First-principles data

monoclinic thallium uranium sulfide Tl5US5 [C2/m, #12]; r2SCAN+rVV10; formation energy -0.78 eV per atom
amorphous C43H32B25 at 2.374 g/cm³; r2SCAN+rVV10 (remark: a learned potential made the glass; the glass is under strong stress; this method failed its lab check; its conductivities tend to be low); Allen-Feldman thermal conductivity at 600 K 2.26 W/(m·K)
orthorhombic In2AsPS6 [Pmmn, #59]; AM05 (remark: doubtful: it includes the strain energy of another functional's geometry); formation energy -0.12 eV per atom
Na2SrPuSe4 [P2/m]; r2SCAN+rVV10; formation energy relative to the convex hull 33 meV atom⁻¹; cohesive energy (E_coh) 4.06 eV per atom; density 5.34 g/cc; heat of formation with spin-orbit effects included -1.710 eV per atom
glassy Si42.86N57.14, I dopant on a N site (I(N)); hybrid DFT (HSE06) (remark: this method missed its lab check in oxides; a learned potential made the glass; only 3 of 6 sites gave a value); spread (1σ) across sites of the vertical defect level above Ev for charge +2 to +1 0.22 eV; spread (1σ) across sites of the vertical defect level above Ev for charge -1 to 0 0.42 eV
orthorhombic Nb-Pd compound Nb5Pd2 [Fmmm, #69]; r2SCAN+rVV10; incompressibility 195 GPa
Al10Si2O19 [Cmc21]; DFT (r2SCAN); formation energy relative to the convex hull 81 meV atom⁻¹; cohesive energy (E_coh) 6.38 eV per atom; density 3.13 g/cc; vs experiment: Al5SiO9.5 (alloy, mullite, Pbam): density 3.11 g/cm³ (single crystal, 298 K)
AgTa2O6 [C2/m]; DFT (r2SCAN); net magnetic moment μ 0.00 μB per atom
Sc2PtCuGa4 [Amm2], (100) surface, ending in Ga over ScPt; DFT (r2SCAN); work function 4.22 eV
hexagonal iron(II) sulfide [P6_3/mmc, #194]; hybrid DFT (HSE06) (remark: doubtful: a missing or small moment may come from starting with too little spin, or none); volume per atom 13.1 A^3/atom; vs experiment: FeS (P-62c): volume 15.10 Å³/atom (diffraction)
CrMoO4 [I41md]; r2SCAN+U; valence-band effective DOS at 300 K 5.5e+19 cm⁻³; energy offset ΔE to the next same-spin valence band 0.33 eV; absolute VBM↑–VBM↓ separation 1.20 eV
rhombohedral Y-Co-Ni-Ga compound YCoNi2Ga4 [R-3m, #166]; DFT (r2SCAN); n(Ga 4s) per atom summed over filled states 1.1; Ga 4s-band center vs. EF (occupied states) -7.15 eV; n(Ga 4p) per atom summed over filled states 2.4; Ga 4p-band center vs. EF (occupied states) -3.81 eV
tetragonal lanthanum palladium oxide LaPd2O4 [I4_1/a, #88]; DFT (r2SCAN); Weiss constant θ 55 K
tetragonal La-Au-Zn-In compound La2Au4Zn3In [P-4m2, #115]; DFT (r2SCAN); imaginary part of the interband dielectric function at 0.5 eV 103; imaginary part of the interband dielectric function at 0.75 eV 62; imaginary part of the interband dielectric function at 1 eV 41; imaginary part of the interband dielectric function at 1.25 eV 24; imaginary part of the interband dielectric function at 1.5 eV 23; imaginary part of the interband dielectric function at 2 eV 12
monoclinic C4H10Hg2O6P2 [P2_1/c, #14]; r2SCAN+rVV10 and r2SCAN; vibrational frequency with the highest IR intensity 2835 cm⁻¹; maximum IR mode intensity 4320 km/mol; total intensity of the IR-active modes 15572 km/mol; largest ωLO among the polar modes 3072 cm⁻¹
hexagonal W3MoTe2Se6 [P-6m2, #187]; hybrid DFT (HSE06); calculated direct band gap 0.88 eV; calculated SOC-corrected band gap 0.58 eV; calculated SOC-corrected minimum direct gap 0.58 eV
triclinic SrNb(BO3)2 [P-1, #2]; DFT (r2SCAN); saturation magnetization 0.097 T
monoclinic Hf6NTe2 [P2_1, #4]; DFT (r2SCAN); volume per atom 23.0 A^3/atom
tetragonal Pt-Ag compound PtAg5 [P4/mmm, #123]; PET-MAD-S 1.6 (machine-learned potential); volume per atom 17.0 A^3/atom
tetragonal cesium potassium magnesium phosphide CsKMg2P2 [P4mm, #99]; r2SCAN+rVV10; mean net atomic charge of Cs from Bader analysis 0.67 e; mean net atomic charge of K from Bader analysis 0.76 e; mean net atomic charge of Mg from Bader analysis 1.60 e; mean net atomic charge of P from Bader analysis -2.31 e
orthorhombic palladium gallium oxide Pd6Ga2O9 [F222, #22]; DFT (r2SCAN); formation energy -0.92 eV per atom
monoclinic lanthanum tantalum oxide LaTa3O9 [C2/m, #12], antisite Ta on the La sublattice (Ta(La)); r2SCAN with HSE06 band edges (remark: further charges may be stable); trap level Et − Ev (2+/+) 2.91 eV; trap depth Ec − Et (2+/+) 0.88 eV
12R-Rb2LiFeF6(11-20) [R-3m, #166]; r2SCAN+U; surface formation energy 0.37 J/m^2
trigonal MnGeTeO6 [P-31c, #163]; r2SCAN+U; √⟨u²⟩ per Cartesian component for Mn at 0 K 0.045 Å; √⟨u²⟩ per Cartesian component for Ge at 0 K 0.034 Å; √⟨u²⟩ per Cartesian component for Te at 0 K 0.028 Å; √⟨u²⟩ per Cartesian component for O at 0 K 0.052 Å